Task: estimate the r²SCAN+U result for BiMn2OsO8 [Cmmm, no. 65].
Answer: energy above hull 94 meV/atom, states at Fermi level 0.20 per eV per atom, unenhanced Sommerfeld coefficient 5.5 mJ/(mol K²), density 7.70 g/cm³ and formation energy with spin-orbit coupling -1.472 eV/atom

Q: What does r²SCAN give for Hf5Fe4Zn [P4/mmm]?
A: The energy above hull is 59 meV/atom, the cohesive energy is 5.35 eV/atom, the states at Fermi level is 0.44 per eV per atom, the unenhanced Sommerfeld coefficient is 10.4 mJ/(mol K²), the density is 12.26 g/cm³ and the formation energy with spin-orbit coupling is -0.166 eV/atom.

Q: What does r²SCAN give for Zr2SeS2 [C2/m, no. 12]?
A: The energy above hull is 11 meV/atom, the cohesive energy is 5.73 eV/atom, the states at Fermi level is 0.47 per eV per atom, the unenhanced Sommerfeld coefficient is 5.55 mJ/(mol K²) and the density is 5.03 g/cm³.

Q: What does r²SCAN give for Y2RuGe [Amm2]?
A: The energy above hull is 54 meV/atom, the cohesive energy is 5.27 eV/atom, the states at Fermi level is 0.46 per eV per atom, the unenhanced Sommerfeld coefficient is 4.32 mJ/(mol K²) and the density is 6.58 g/cm³.

Q: What does r²SCAN+rVV10 give for La4AsP2S [Imma, no. 74]?
A: The energy above hull is 5 meV/atom, the cohesive energy is 5.79 eV/atom, the states at Fermi level is 0.25 per eV per atom, the unenhanced Sommerfeld coefficient is 4.72 mJ/(mol K²) and the density is 5.47 g/cm³.

Task: estimate the r²SCAN+rVV10 result for La8Ir3AsTe4 [R-3m, no. 166].
Answer: energy above hull 33 meV/atom, cohesive energy 5.78 eV/atom, states at Fermi level 0.57 per eV per atom, unenhanced Sommerfeld coefficient 21.6 mJ/(mol K²), density 7.72 g/cm³ and formation energy with spin-orbit coupling -1.408 eV/atom

Q: What does r²SCAN+rVV10 give for Cs2KTe3 [Cmcm, no. 63]?
A: The energy above hull is 79 meV/atom, the cohesive energy is 2.66 eV/atom, the states at Fermi level is 0.31 per eV per atom, the unenhanced Sommerfeld coefficient is 4.44 mJ/(mol K²), the density is 4.01 g/cm³ and the formation energy with spin-orbit coupling is -0.992 eV/atom.

Task: estimate the r²SCAN+U result for CaLaNiFeO6 [Pc, no. 7].
Answer: energy above hull 0.0 meV/atom, states at Fermi level 0.04 per eV per atom, unenhanced Sommerfeld coefficient 0.8 mJ/(mol K²) and density 5.82 g/cm³

Q: What does r²SCAN give for Hf3NiRu2 [P4/mmm, no. 123]?
A: The energy above hull is 59 meV/atom, the cohesive energy is 6.74 eV/atom, the states at Fermi level is 0.40 per eV per atom, the unenhanced Sommerfeld coefficient is 5.58 mJ/(mol K²), the density is 13.31 g/cm³ and the formation energy with spin-orbit coupling is -0.693 eV/atom.

Experiment gives CeCoGe2 (Cmcm) a Sommerfeld coefficient of 120 mJ/(mol K²) (roughly, with about 4% of the cobalt missing, below 10 K, from the heat capacity, on a single crystal).
Q: What does r²SCAN give for CeCoGe2 [Cmcm, no. 63]?
A: The energy above hull is 0.0 meV/atom, the cohesive energy is 4.75 eV/atom, the states at Fermi level is 0.83 per eV per atom, the unenhanced Sommerfeld coefficient is 7.80 mJ/(mol K²) and the density is 7.72 g/cm³.

Q: What does r²SCAN give for Sc3Au5 [P-62m]?
A: The energy above hull is 88 meV/atom, the cohesive energy is 4.43 eV/atom, the states at Fermi level is 0.57 per eV per atom, the unenhanced Sommerfeld coefficient is 10.80 mJ/(mol K²), the density is 12.11 g/cm³ and the formation energy with spin-orbit coupling is -0.819 eV/atom.

Q: What does r²SCAN give for Ca2Ni2Si [Immm, no. 71]?
A: The energy above hull is 21 meV/atom, the cohesive energy is 4.05 eV/atom, the states at Fermi level is 0.53 per eV per atom, the unenhanced Sommerfeld coefficient is 6.20 mJ/(mol K²) and the density is 4.02 g/cm³.

Q: What does r²SCAN give for V12Rh3Si [Pmmm, no. 47]?
A: The energy above hull is 2 meV/atom, the cohesive energy is 5.22 eV/atom, the states at Fermi level is 0.72 per eV per atom, the unenhanced Sommerfeld coefficient is 27.4 mJ/(mol K²) and the density is 7.44 g/cm³.

Task: estimate the r²SCAN result for Li8La7Ge10 [Cmmm, no. 65].
Answer: energy above hull 0.0 meV/atom, cohesive energy 3.95 eV/atom, states at Fermi level 0.18 per eV per atom, unenhanced Sommerfeld coefficient 10.5 mJ/(mol K²) and density 5.38 g/cm³

Task: estimate the r²SCAN result for HfZr2CoRh2Al3 [Amm2, no. 38].
Answer: energy above hull 31 meV/atom, cohesive energy 5.67 eV/atom, states at Fermi level 0.51 per eV per atom, unenhanced Sommerfeld coefficient 10.80 mJ/(mol K²), density 7.89 g/cm³ and formation energy with spin-orbit coupling -0.769 eV/atom

Q: What does r²SCAN give for Hf3Ga2Al4 [C2/m]?
A: The energy above hull is 105 meV/atom, the cohesive energy is 4.76 eV/atom, the states at Fermi level is 0.24 per eV per atom, the unenhanced Sommerfeld coefficient is 5.13 mJ/(mol K²), the density is 8.21 g/cm³ and the formation energy with spin-orbit coupling is -0.409 eV/atom.

Task: estimate the r²SCAN result for Zr3Rh2Ag [P4/mmm, no. 123].
Answer: energy above hull 97 meV/atom, cohesive energy 5.66 eV/atom, states at Fermi level 0.86 per eV per atom, unenhanced Sommerfeld coefficient 12.12 mJ/(mol K²) and density 8.79 g/cm³

Q: What does r²SCAN+rVV10 give for Ba2AgHfS5 [Cmc21, no. 36]?
A: The energy above hull is 98 meV/atom, the cohesive energy is 4.99 eV/atom, the states at Fermi level is 0.29 per eV per atom, the unenhanced Sommerfeld coefficient is 6.21 mJ/(mol K²), the density is 5.35 g/cm³ and the formation energy with spin-orbit coupling is -1.690 eV/atom.

Task: estimate the r²SCAN result for Mo3Rh3Pt2 [Pmmm, no. 47].
Answer: energy above hull 63 meV/atom, cohesive energy 5.81 eV/atom, states at Fermi level 0.78 per eV per atom, unenhanced Sommerfeld coefficient 14.72 mJ/(mol K²), density 14.01 g/cm³ and formation energy with spin-orbit coupling -0.241 eV/atom

Task: estimate the r²SCAN result for Mg3Rh4Zn [R-3m, no. 166].
Answer: energy above hull 2 meV/atom, cohesive energy 4.01 eV/atom, states at Fermi level 0.47 per eV per atom, unenhanced Sommerfeld coefficient 8.80 mJ/(mol K²) and density 7.97 g/cm³

In the lab, HoGa3 (δ, β-PuAl3 type, P63/mmc) shows a density of 8.26 g/cm³ (X-ray diffraction).
Q: What does r²SCAN give for AuCu3-type HoGa3?
A: The energy above hull is 24 meV/atom, the states at Fermi level is 0.42 per eV per atom, the unenhanced Sommerfeld coefficient is 3.92 mJ/(mol K²) and the density is 8.29 g/cm³.

Q: What does r²SCAN give for Pd8CuAs2 [Cm, no. 8]?
A: The energy above hull is 48 meV/atom, the cohesive energy is 4.11 eV/atom, the states at Fermi level is 0.44 per eV per atom, the unenhanced Sommerfeld coefficient is 11.6 mJ/(mol K²) and the density is 10.61 g/cm³.

Task: estimate the r²SCAN result for Sr2AlSi2 [C2/m, no. 12].
Answer: energy above hull 75 meV/atom, cohesive energy 3.73 eV/atom, states at Fermi level 0.39 per eV per atom, unenhanced Sommerfeld coefficient 4.60 mJ/(mol K²) and density 3.27 g/cm³

Q: What does r²SCAN give for La4RhIrAu2 [P2/m, no. 10]?
A: The energy above hull is 38 meV/atom, the cohesive energy is 5.23 eV/atom, the states at Fermi level is 0.46 per eV per atom, the unenhanced Sommerfeld coefficient is 8.72 mJ/(mol K²), the density is 9.28 g/cm³ and the formation energy with spin-orbit coupling is -0.819 eV/atom.

Task: estimate the r²SCAN result for AcNi2Ir3 [P6/mmm, no. 191].
Answer: energy above hull 0.0 meV/atom, cohesive energy 6.10 eV/atom, states at Fermi level 0.82 per eV per atom, unenhanced Sommerfeld coefficient 11.52 mJ/(mol K²), density 15.28 g/cm³ and formation energy with spin-orbit coupling -0.419 eV/atom

Q: What does r²SCAN give for TaNbRu [P3m1, no. 156]?
A: The energy above hull is 0.0 meV/atom, the cohesive energy is 7.24 eV/atom, the states at Fermi level is 0.36 per eV per atom, the unenhanced Sommerfeld coefficient is 2.55 mJ/(mol K²), the density is 12.74 g/cm³ and the formation energy with spin-orbit coupling is -0.353 eV/atom.

Q: What does r²SCAN+rVV10 give for K3Pt2S4 [Cmcm, no. 63]?
A: The energy above hull is 48 meV/atom, the cohesive energy is 4.00 eV/atom, the states at Fermi level is 0.41 per eV per atom, the unenhanced Sommerfeld coefficient is 8.64 mJ/(mol K²), the density is 4.47 g/cm³ and the formation energy with spin-orbit coupling is -0.956 eV/atom.

Task: estimate the r²SCAN result for antiperovskite Ce3AlC.
Answer: energy above hull 0.0 meV/atom, cohesive energy 4.96 eV/atom, states at Fermi level 0.82 per eV per atom, unenhanced Sommerfeld coefficient 9.60 mJ/(mol K²) and density 6.15 g/cm³

Task: estimate the r²SCAN result for Ca5Au4In [P4/mmm, no. 123].
Answer: energy above hull 31 meV/atom, cohesive energy 3.42 eV/atom, states at Fermi level 0.58 per eV per atom, unenhanced Sommerfeld coefficient 13.7 mJ/(mol K²), density 7.50 g/cm³ and formation energy with spin-orbit coupling -0.773 eV/atom

Q: What does r²SCAN give for Ce3Cd2As6 [P-1, no. 2]?
A: The energy above hull is 16 meV/atom, the cohesive energy is 3.86 eV/atom, the states at Fermi level is 0.24 per eV per atom, the unenhanced Sommerfeld coefficient is 6.3 mJ/(mol K²) and the density is 6.83 g/cm³.

Q: What does r²SCAN give for Zr2Ti2C3 [C2/m]?
A: The energy above hull is 15 meV/atom, the cohesive energy is 7.15 eV/atom, the states at Fermi level is 0.38 per eV per atom, the unenhanced Sommerfeld coefficient is 6.23 mJ/(mol K²) and the density is 5.56 g/cm³.

Q: What does r²SCAN give for La6MgNi2 [Immm, no. 71]?
A: The energy above hull is 19 meV/atom, the cohesive energy is 4.01 eV/atom, the states at Fermi level is 0.82 per eV per atom, the unenhanced Sommerfeld coefficient is 17.37 mJ/(mol K²) and the density is 6.00 g/cm³.